Compound & Symmetry & Case & Functional & Mean atomic volume [Å³ per atom] & observed \\
\hline
La36NbW5O72 & P-1 & - & PBEsol & 15.7 & - \\
ordered Hg$_{0.25}$Cd$_{0.5}$Zn$_{0.25}$Sb & P2$_{1}$, no. 4 & - & HSE06 & 28.2 & - \\
ThFe$_{2}$AlC & Cmcm, no. 63 & - & r2SCAN & 15.6 & - \\
Y$_{3}$Se$_{4}$ & Cmmm, no. 65 & - & r2SCAN & 27.0 & - \\
C$_{8}$H$_{8}$N$_{2}$O$_{2}$ & C2/c, no. 15 & at 3 GPa & r2SCAN+D4 & 7.8 & C8H8N2O2 (C2/c) at ambient pressure: volume = 9.64 Å³/atom (173 K, diffraction) \\
CuBS$_{2}$ & I$\bar{4}$2d, no. 122 & -1% uniaxial strain parallel to [110] & PBEsol & 13.7 & - \\
ScTe & P6$_{3}$/mmc, no. 194 & at 3 GPa & PET-OMat-S (machine-learned potential) & 24.5 & ScTe (P63/mmc) at ambient pressure: volume = 24.71 Å³/atom (293 K, diffraction) \\
Ag$_{2}$AsOF$_{5}$ & Imm2, no. 44 & -1% (001) biaxial strain & SevenNet-l3i5 (machine-learned potential) & 18.1 & - \\
MnO(SeO$_{4}$) & C2/c, no. 15 & - & r2SCAN+U & 12.0 & - \\
GeSb$_{4}$S$_{7}$ & P$\bar{3}$m1, no. 164 & - & r2SCAN+rVV10 & 23.6 & - \\
Li3CeTe3 & R-3 & - & r2SCAN+rVV10 & 29.0 & - \\
ScHf2N3 & Immm & - & rSCAN & 11.4 & - \\
Ni$_{3}$Ga & I4/mmm, no. 139 & - & HISS & 10.9 & - \\
NiW$_{0.125}$Mo$_{0.875}$O$_{4}$ & P2/c, no. 13 & chemically disordered alloy & r2SCAN+U & 10.6 & - \\
Bi$_{2}$Si$_{3}$O$_{9}$ & P6$_{3}$/m, no. 176 & at 6 GPa & PET-MAD-S 1.6+D3(BJ) (machine-learned potential) & 12.6 & - \\
ScBrI2 & P21/m & - & r2SCAN+D3(BJ) & 37.8 & - \\
Ag$_{2}$Bi & Fd$\bar{3}$m, no. 227 & - & r2SCAN & 21.7 & - \\
V$_{2}$Se$_{5}$ & Pmmn, no. 59 & - & rev-vdW-DF2 & 28.3 & - \\
MgZrRh & P4/nmm, no. 129 & - & r2SCAN & 18.2 & - \\
Ba$_{3}$Os$_{2}$RuRh$_{3}$P$_{6}$ & F222, no. 22 & - & r2SCAN+SOC & 20.0 & - \\
Ge10SiC & Cm & at 2 GPa & PET-OMAD-S (machine-learned potential) & 19.9 & - \\
Zr$_{2}$N$_{2}$O & I4/mmm, no. 139 & - & PBEsol & 17.6 & - \\
ordered Cs$_{1.5}$K$_{0.5}$ThS$_{3}$ & C2/m, no. 12 & - & r2SCAN+rVV10 & 32.5 & - \\
Ga$_{2}$BAs$_{3}$ & I$\bar{4}$m2, no. 119 & - & r2SCAN+D3(BJ) & 19.3 & - \\
MoVIr$_{2}$ & P4/mmm, no. 123 & - & TM & 14.1 & - \\
Sc$_{3}$Ni$_{2}$Cu$_{3}$ & P$\bar{6}$2m, no. 189 & - & r2SCAN & 15.5 & - \\
Co$_{2}$GeO$_{5}$ & C2/c, no. 15 & - & r2SCAN+U & 9.0 & - \\
SrScPt2Zn & F222 & - & AM05 & 20.7 & - \\
La$_{2}$MnPt$_{4}$Ga$_{3}$ & P$\bar{4}$m2, no. 115 & - & r2SCAN & 19.5 & - \\
Na$_{2}$ZrSb$_{2}$Se$_{6}$ & C2/m, no. 12 & - & r2SCAN+rVV10 & 26.4 & - \\
ZnPbPAs & R3m, no. 160 & - & PBEsol & 24.7 & - \\
Sn$_{3}$GeSi$_{10}$ & R3m, no. 160 & - & SevenNet-l3i5 (machine-learned potential) & 23.6 & - \\